Computed values

## ZnGaON (No. 31)
HSE06 results
calculated minimum direct energy gap: 2.57 eV
calculated band gap with SOC: 2.57 eV
mass density: 5.89 g/cm³
ΔE vs. competing phases: -1 meV/atom

## Li₂YbVF₈ (No. 82)
HSE06 results
calculated minimum direct energy gap: 4.21 eV

## PtMoO₅ (No. 14)
HSE06 results
calculated minimum direct energy gap: 2.33 eV

## La₂NiSnS₆ (No. 14)
r2SCAN+rVV10 results
calculated minimum direct energy gap: 0.98 eV

## Ba₂CaAg₂S₄ (No. 12)
HSE06 results
calculated minimum direct energy gap: 2.44 eV
calculated band gap with SOC: 2.43 eV

## orthorhombic calcium metagermanate perovskite
HSE06 results
calculated minimum direct energy gap: 3.96 eV
calculated band gap with SOC: 3.89 eV

## Na₂PbRu₃O₈ (No. 160)
HSE06 results
calculated minimum direct energy gap: 1.24 eV

## CePaTi2O8 (I-4)
r2SCAN results
calculated minimum direct energy gap: 0.14 eV
calculated band gap with SOC: 0.06 eV

## C₁₉H₁₄N₄OS (No. 2)
HSE06 results
calculated minimum direct energy gap: 2.89 eV
calculated band gap with SOC: 2.89 eV

## cubic germanium telluride
HSE06 results
calculated minimum direct energy gap: 0.44 eV
calculated band gap with SOC: 0.30 eV
mass density: 6.30 g/cm³
ΔE vs. competing phases: 55 meV/atom
experiment: density = 6.16 g/cm³ (cubic, 298 K); GeTe (distorted rock salt, R3m): band gap = 0.6 eV

## K₂Pa₂NpSe₆ (No. 12)
HSE06 results
calculated minimum direct energy gap: 0.37 eV

## MgB4 (Pnma)
HSE06 results
calculated minimum direct energy gap: 1.18 eV

## Ga₂GeS (No. 122)
HSE06 results
calculated minimum direct energy gap: 1.57 eV
calculated band gap with SOC: 1.54 eV

## K₂LiCrBr₆ (No. 164)
r2SCAN+U+rVV10 results
calculated minimum direct energy gap: 2.21 eV

## TiV₂Se₄ (No. 43)
HSE06 results
calculated minimum direct energy gap: 1.41 eV

## calcium indium sulfide (No. 66)
r2SCAN results
calculated minimum direct energy gap: 2.73 eV
experiment: CaIn2S4 (Fd-3m): band gap = 1.98 eV

## Y(OH)3 (R-3)
HSE06 results
calculated minimum direct energy gap: 6.85 eV
calculated band gap with SOC: 6.71 eV

## NiGa₂VO₆ (No. 15)
HSE06 results
calculated minimum direct energy gap: 3.20 eV

## Li₃MgUO₄N (No. 8)
HSE06 results
calculated minimum direct energy gap: 3.28 eV

## GaAl₂(PO₄)₃ (No. 5)
HSE06 results
calculated minimum direct energy gap: 7.32 eV
calculated band gap with SOC: 7.21 eV

## orthorhombic La₂TiO₅
HSE06 results
calculated minimum direct energy gap: 5.26 eV
calculated band gap with SOC: 5.12 eV

## K₂VBr₆ (No. 12)
HSE06 results
calculated minimum direct energy gap: 1.67 eV

## C₁₆H₂₂N₄NiO₁₀S₂ (No. 2)
r2SCAN+rVV10 results
calculated minimum direct energy gap: 2.67 eV

## garnet-type Ca₃Zn₃Te₂O₁₂
HSE06 results
calculated minimum direct energy gap: 4.30 eV
mass density: 5.07 g/cm³
ΔE vs. competing phases: -53 meV/atom

## dicesium disulfide (No. 71)
HSE06 results
calculated minimum direct energy gap: 2.95 eV
calculated band gap with SOC: 2.70 eV

## CeMnO₄ (No. 119)
HSE06 results
calculated minimum direct energy gap: 0.18 eV

## iron phosphorus trisulfide (No. 12)
B3LYP results
remark: it relaxed far from the starting structure
calculated minimum direct energy gap: 2.87 eV

## KLiMn₂F₆ (No. 146)
HSE06 results
calculated minimum direct energy gap: 5.31 eV

## RbLiSnSe₂ (No. 12)
HSE06 results
calculated minimum direct energy gap: 1.95 eV
calculated band gap with SOC: 1.74 eV
calculated lowest direct bandgap including spin-orbit interaction: 1.92 eV

## FeTc2O8 (C2/m)
HSE06 results
calculated minimum direct energy gap: 1.11 eV

## NaLiCa4Sb2O2 (Pmm2)
HSE06 results
calculated minimum direct energy gap: 1.57 eV

## zinc-blende cadmium sulfide
PBE0 results
calculated minimum direct energy gap: 2.74 eV
experiment: band gap = 2.4 eV (zincblende, 300 K, direct)